Simulation summary

formula  symmetry  system  functional  average volume per atom [Å^3/atom]  measured
Ti₄CrN₄  I4/m  ε_biax = +2.4% in the (001) plane  HSE06 hybrid DFT  10.6  -
LaAuO₂  R-3m  ε_biax = +1.5% in the (0001) plane  HSE06 hybrid DFT  19.7  -
Ag₃ZrNbS₅  Cc  -  r2SCAN+rVV10  19.8  -
CsGaH₄  Pnma  -  r2SCAN meta-GGA  19.3  -
PbMg₃Zn₁₂Te₁₆  I-4m2  -  HSEsol  29.8  -
Zr₃O  P6₃22  -  SevenNet-l3i5 (machine-learned potential)  18.2  Zr3O (R-3c): volume 17.83 Å³/atom (diffraction)
Ca(H₂SO₄)₂(HSO₄)₂  P-1  -  r2SCAN+rVV10  11.7  -
Pd₈CuAg  P4/m  -  EAM (force field)  14.7  -